{"formula": "Ga4BAs3Sb2", "sg": "R3m", "xc": "HSE06 hybrid DFT", "computed widest gap in the density of states around EF [eV]": 0.433, "computed energy separation between the highest filled and lowest empty states [eV]": 0.433}
{"formula": "InGa₃Al₄As₈", "sg": "Pm, monoclinic", "xc": "DD-RSH-CAM", "computed widest gap in the density of states around EF [eV]": 1.694, "computed energy separation between the highest filled and lowest empty states [eV]": 1.694}
{"formula": "ordered Hf₀.₅Zr₀.₅O₂", "sg": "I4₁/amd, tetragonal", "xc": "DD-PBE0", "computed widest gap in the density of states around EF [eV]": 5.202, "computed energy separation between the highest filled and lowest empty states [eV]": 5.202}
{"formula": "Ga₂Al₂PAs₃", "sg": "Amm2, orthorhombic", "case": "Cd at the Al position (next to 2 As and 2 P), 1 in 8", "xc": "HSE06 hybrid DFT", "computed widest gap in the density of states around EF [eV]": 1.721, "computed energy separation between the highest filled and lowest empty states [eV]": 0.000}
{"formula": "Ga₃Al₂P₃Sb₂", "sg": "Cm, monoclinic", "case": "neutral Cu at an interstitial site, 30-atom cell", "xc": "r2SCAN+D3(BJ)+SOC", "computed widest gap in the density of states around EF [eV]": 0.221, "computed energy separation between the highest filled and lowest empty states [eV]": 0.000}
{"formula": "TeI₄", "sg": "P1̄, triclinic", "xc": "HSE06+D3(BJ)", "computed widest gap in the density of states around EF [eV]": 1.785, "computed energy separation between the highest filled and lowest empty states [eV]": 1.785}
{"formula": "MgZn₇SSe₇", "sg": "Cm, monoclinic", "xc": "B1WC", "computed widest gap in the density of states around EF [eV]": 2.453, "computed energy separation between the highest filled and lowest empty states [eV]": 2.453}
{"formula": "Ag₃PS₄", "sg": "Pmn2₁, orthorhombic", "case": "C at the S position (site 2 of 3), 1 in 16", "xc": "AM05", "computed widest gap in the density of states around EF [eV]": 0.870, "computed energy separation between the highest filled and lowest empty states [eV]": 0.050, "lab value": "undoped Ag3PS4 (Pmn21): band gap 2.43 eV (powder, diffuse reflectance)"}
{"formula": "Sr₃Sn₂O₇", "sg": "Cmcm, orthorhombic", "case": "Mn at the Sn position, 1 in 8", "xc": "SOGGA11-X", "computed widest gap in the density of states around EF [eV]": 5.508, "computed energy separation between the highest filled and lowest empty states [eV]": 5.508, "net spin magnetic moment per cell [μ_B]": 3, "largest on-site spin moment [μ_B]": 3.078}
{"formula": "Zn₂TiO₄", "sg": "P4₃22, tetragonal", "case": "Se at the Zn position (6-fold site), 1 in 8", "xc": "HSE06 hybrid DFT", "computed widest gap in the density of states around EF [eV]": 2.034, "computed energy separation between the highest filled and lowest empty states [eV]": 1.807, "lab value": "undoped Zn2TiO4 (cubic inverse spinel, Fd-3m): optical gap 3.44 eV (direct Tauc plot, phase assigned within multiphase powder, diffuse reflectance Tauc plot)"}
{"formula": "cubic Zr₃N₄", "case": "Mg at the Zr position, 1 in 12", "xc": "r2SCAN meta-GGA", "computed widest gap in the density of states around EF [eV]": 1.330, "computed energy separation between the highest filled and lowest empty states [eV]": 0.000, "lab value": "undoped Zr3N4 (cubic Th3P4 type, I-43d): band gap 1.6 eV (direct; spectroscopy combined with theory, soft X-ray spectroscopy)"}
{"formula": "Cs₂HgI₄", "sg": "P2₁, monoclinic", "case": "Se at the I position (site 3 of 4), 1 in 16", "xc": "DSH", "remark": "doubtful", "computed widest gap in the density of states around EF [eV]": 2.723}
{"formula": "Zn₂SnSiP₄", "sg": "I4̄, tetragonal", "case": "Se at the P position, 1 in 16", "xc": "HSE06 hybrid DFT", "remark": "doubtful: the run may have ended in a false, metastable or unconverged electronic or spin state", "computed widest gap in the density of states around EF [eV]": 1.510}
{"formula": "AgNb₃O₈", "sg": "Cm, monoclinic", "case": "S at the O position (site 7 of 8), 1 in 24", "xc": "HSE06 hybrid DFT", "computed widest gap in the density of states around EF [eV]": 3.083, "computed energy separation between the highest filled and lowest empty states [eV]": 3.083}
{"formula": "Ga4Al3AsSb6", "sg": "Cm", "case": "Si substituting for Ga (site 3 of 4), 1 in 12", "xc": "HSE06 hybrid DFT", "computed widest gap in the density of states around EF [eV]": 0.289, "computed energy separation between the highest filled and lowest empty states [eV]": 0.000}
{"formula": "RbCrC₂O₆", "sg": "R3̄, rhombohedral", "case": "neutral Cr-site vacancy, 40-atom cell", "xc": "HSE06 hybrid DFT", "computed widest gap in the density of states around EF [eV]": 2.459, "computed energy separation between the highest filled and lowest empty states [eV]": 0.664, "net spin magnetic moment per cell [μ_B]": 6, "largest on-site spin moment [μ_B]": 2.174}